We ran AFQMC on CaO in F-43m and found that its atomic volume is 17.9 Å³ per atom. In experiments on CaO (Fm-3m), the volume is 13.94 Å³/atom (298 K, diffraction).
When Hf3Fe2Pd in P4/mmm is calculated with r²SCAN, the atomic volume is 16.6 Å³ per atom.
When cubic Rb2NiSnBr6 in Fm-3m is calculated with r2SCAN+U+rVV10, the atomic volume is 31.9 Å³ per atom.
When trigonal PbScInBr6 in P312 is calculated with r2SCAN+rVV10, the atomic volume is 34.9 Å³ per atom.